Crystal & Symmetry & System & Method & Remark & Result & lab value \\
\hline
Rb$_{5}$AgAs$_{2}$ (11$\bar{2}$0) surface & R$\bar{3}$m, rhombohedral & 8.9 Å film & DFT-LDA & doubtful: it includes the strain energy of another functional's geometry & surface energy 0.37 J m⁻² & - \\
YbCd$_{4}$O(BO$_{3}$)$_{3}$ & Cm, monoclinic & - & r2SCAN meta-GGA & - & magnetization M 0.06 μB per atom & - \\
β-Ga2O3 & C2/m & Al on Ga's site next to a vacancy of Ga & HSE06 hybrid DFT & Al_Ga–v_Ga(+1) can rearrange into a lower defect; Al_Ga–v_Ga can rearrange into a lower defect; shallow levels aren't counted & highest stable charge state q$_{max}$ 1 e & - \\
C$_{7}$H$_{10}$N$_{2}$O$_{5}$ & P2$_{1}$, monoclinic & - & r2SCAN+rVV10 & - & atomic volume 8.1 Å³/atom & volume 8.48 Å³/atom (110 K, diffraction) \\
h-boron nitride & - & Be$_{B}$–C$_{N}$ center & HSE06 hybrid DFT & shallow levels aren't counted & highest stable charge state q$_{max}$ 1 e; lowest stable charge state -2 e & - \\
RbIrTe$_{2}$ & P$\bar{3}$m1, trigonal & - & r2SCAN meta-GGA & - & electron effective mass m* 0.31 m₀ & - \\
LaY$_{3}$ & Cmmm, orthorhombic & - & r2SCAN meta-GGA & - & logarithmic derivative of the magnetic moment with respect to volume 5.83; K 28.7 GPa & - \\
AgSb$_{5}$O$_{13}$ & Cmcm, orthorhombic & - & r2SCAN meta-GGA & - & distance to the convex hull 0.0 meV atom⁻¹; cohesive energy per atom 4.14 eV/atom; density 6.29 g/cc; formation enthalpy with spin-orbit coupling -1.360 eV/atom & - \\
K$_{4}$Zn$_{7}$Sn$_{6}$Sb$_{10}$ & R3c, rhombohedral & temperature: 300 & Boltzmann equation in PBEsol & - & average phonon linewidth-to-frequency ratio at 300 K from the Boltzmann transport equation with PBEsol 8.00 % & - \\
Ir2ZnB2 & I4/mmm & electrons & r2SCAN with spin–orbit coupling & The undoped crystal's own electrons and holes change the coefficient by 10 μV/K or more up to 10²¹ per cm³ at 300 K, up to 10²¹ at 600 K and up to 10²¹ at 900 K, and the second set's often at heavier doping and lower temperature too. Those values, of which some even have their sign reversed, hang on the overlap, and on giving electrons and holes the same relaxation time. r2SCAN can close a real gap. HSE06 gives these bands no gap & thermopower at 300 K for a doping level of 1e+18 cm⁻³ 9 μV/K; thermopower at 300 K for a doping level of 1e+19 cm⁻³ 8 μV/K; thermopower at 300 K for a doping level of 1e+20 cm⁻³ 7 μV/K; thermopower at 300 K for a doping level of 1e+21 cm⁻³ -12 μV/K & - \\
iridium tetrafluoride & Fdd2, orthorhombic & at 300 K & r2SCAN meta-GGA & - & lattice component of thermal conductivity (κ$_{l}$) 4.5 W/(m·K); monoisotopic lattice thermal conductivity 4.5 W/(m·K); κ$_{lat}$ (grain size 100 nm) 3.0 W/(m·K); lattice component of thermal diffusivity 1.7 mm²/s; volumetric heat capacity at constant volume 2.61 MJ/(m³ K); heat-capacity-weighted anharmonic linewidth-to-frequency ratio in percent 2.5 & - \\
YTiRuO$_{6}$ & P2$_{1}$/c, monoclinic & - & r2SCAN, with HSE06's ε∞ & - & static ε$_{r}$ 42.8 & - \\
Sr$_{2}$MnScO$_{6}$ & Fm$\bar{3}$m, cubic & - & r2SCAN+U & - & principal component of the electric field gradient at the strontium site 0.00 ×10²¹ V/m²; principal component of the electric field gradient at the manganese site 0.00 ×10²¹ V/m²; principal component of the electric field gradient at the scandium site 0.00 ×10²¹ V/m²; principal component of the electric field gradient at the oxygen site 2.86 ×10²¹ V/m²; asymmetry parameter of the electric field gradient at O 0.00; absolute value of the nuclear quadrupole coupling constant of oxygen 1.77 MHz & - \\
C$_{6}$H$_{18}$HgMnN$_{4}$Sb$_{2}$Se$_{5}$ & P$\bar{1}$, triclinic & - & r2SCAN+rVV10 & - & in-plane electron mass 0.47 m₀; DOS effective mass m$_{d}$* of the conduction band 3.3 m₀; electron effective density of states (Nc) at 300 K 1.5e+20 cm⁻³; energy separation to the next conduction band of the same spin 0.10 eV; hole effective mass 5.0 m₀; in-plane hole effective mass 4.3 m₀ & - \\
La$_{2}$Ru & Pnma, orthorhombic & - & r2SCAN meta-GGA & - & modulus of rigidity 17.6 GPa; E 47.0 GPa; Poisson's coefficient ν 0.33; density 7.51 g/cc; K 47.0 GPa; universal anisotropy index A^U 0.39 & - \\
Ba$_{6}$Sb$_{2}$PCl$_{3}$ & C2/m, monoclinic & - & r2SCAN+rVV10 & - & first-neighbor distance r(Ba–P) 3.18 angstrom; first-neighbor distance r(Ba–Cl) 3.34 angstrom; first-neighbor distance r(Ba–Sb) 3.38 angstrom & - \\
K$_{2}$TlSbCl$_{6}$ & R3, rhombohedral & - & r2SCAN+rVV10 & - & electron effective mass in the ab plane 1.7 m₀; conduction-band effective mass along c 1.2 m₀ & - \\
actinium nitride & P6$_{3}$mc, hexagonal & - & r2SCAN meta-GGA & - & largest principal value of the r2SCAN BTE lattice thermal conductivity tensor at 300 K 31.66 W/(m·K); r2SCAN gain in phonon thermal conductivity at 300 K with all elements monoisotopic 0.1 % & - \\
MgPdZn$_{11}$ & C2/m, monoclinic & - & r2SCAN meta-GGA & - & unscreened Drude plasma frequency ħω_p 6.25 eV; minimum Drude plasma frequency over polarization directions 5.60 eV; ħω of the lowest plasmon 12.10 eV; plasmonic quality factor −ε$_{1}$/ε$_{2}$ at 633 nm 0.90; solar absorptivity of the opaque material 22 %; daylight transmittance of a 10 nm film 15 % & - \\
Ga3Al2P3As2 & R3m & - & HSE06 hybrid DFT & - & calculated bandgap 1.92 eV & - \\
A15 niobium-tin & - & - & optB86b-vdW & - & lattice constant a 5.284 angstrom & a = 5.29 Å (beta-W type, 75.1 at.% Nb) \\
MnCo2Sn & Fm-3m & +3% uniaxial strain along [110] & r2SCAN meta-GGA & - & atomic volume 13.4 Å³/atom & unstrained MnCo2Sn (Fm-3m): volume 13.57 Å³/atom (diffraction) \\
CsZnMnCl$_{5}$ & C2/c, monoclinic & - & r2SCAN+U+rVV10 shifted to the HSE06 gap & - & real part of the refractive index at 589 nm with the electric field 3° off the a axis 1.74; n (E ∥ b, λ = 589 nm) 1.75; n(589 nm) nearly ⊥ ab 1.76 & - \\
C$_{8}$H$_{4}$CuN$_{4}$NiS$_{4}$ & P4$_{2}$/mmc, tetragonal & at 300 K & r2SCAN+rVV10 & - & phononic part of the thermal conductivity for heat flow along the crystallographic a axis 1.3 W/(m·K); κ$_{lat}$ (b axis) 1.3 W/(m·K) & - \\
Zr$_{3}$CoAl$_{3}$Ge$_{2}$ & P$\bar{6}$2m, hexagonal & - & r2SCAN meta-GGA & - & reflectance (λ = 450 nm) 49 %; reflectance (λ = 550 nm) 49 %; reflectance (λ = 633 nm) 53 %; reflectance (λ = 650 nm) 54 % & - \\
Sr$_{4}$NiGa$_{3}$ & Pmm2, orthorhombic & - & r2SCAN meta-GGA & - & unscreened Drude plasma frequency ħω_p 2.64 eV; minimum Drude plasma frequency over polarization directions 1.81 eV; ħω of the lowest plasmon 10.48 eV; plasmonic quality factor −ε$_{1}$/ε$_{2}$ at 633 nm 0.32; solar absorptivity of the opaque material 46 %; daylight transmittance of a 10 nm film 40 % & - \\
Ag2SnSeS2 & Cmc21 & Ag on Sn's site & r2SCAN+rVV10 with HSE06 band edges & - & unpaired electron count at charge +1 0.00; unpaired electron count at charge -1 0.00; unpaired electron count at charge -2 1 & - \\
Tb$_{4}$OsBr$_{4}$ & C2/c, monoclinic & - & HSE06 hybrid DFT & 4f levels left out & calculated smallest valence-to-conduction band separation at the same k-point 1.25 eV; calculated E$_{g}$^SOC 1.08 eV; calculated SOC-corrected minimum direct gap 1.12 eV & - \\
Ca4In3Al & P4/mmm & - & r2SCAN meta-GGA & metallic, and in good metals electrons carry most of the heat & K/G 1.66; P-wave velocity V$_{P}$ 4.15 km/s; transverse sound velocity 2.40 km/s; mean sound velocity v$_{m}$ 2.66 km/s; Debye temp. 262 K; κ$_{min}$ 0.54 W/(m·K) & - \\
Ta$_{2}$Nb$_{5}$Al & I4/mmm, tetragonal & - & r2SCAN meta-GGA & - & absolute value of the nuclear quadrupole coupling constant of aluminum 0.890 MHz; frequency of the uppermost Al NQR line 0.267 MHz & - \\
half-Heusler MgCuBi & F$\bar{4}$3m, cubic & - & r2SCAN with spin–orbit coupling & The undoped crystal's own electrons and holes change the coefficient by 10 μV/K or more up to 10²¹ per cm³ at 300 K, up to 10²¹ at 600 K and up to 10²¹ at 900 K, and the second set's often at heavier doping and lower temperature too. Those values, of which some even have their sign reversed, hang on the overlap, and on giving electrons and holes the same relaxation time. r2SCAN can close a real gap. HSE06 gives these bands no gap & undoped Seebeck coefficient at 300 K -3 μV/K; undoped Seebeck coefficient at 600 K -7 μV/K; undoped Seebeck coefficient at 900 K -10 μV/K & - \\
YAlGe$_{2}$ & I4/mmm, tetragonal & - & r2SCAN meta-GGA & - & mean atoms-in-molecules (AIM) basin volume for Y 16.0 Å^3; mean atoms-in-molecules (AIM) basin volume for Al 9.3 Å^3; mean atoms-in-molecules (AIM) basin volume for Ge 27.8 Å^3 & - \\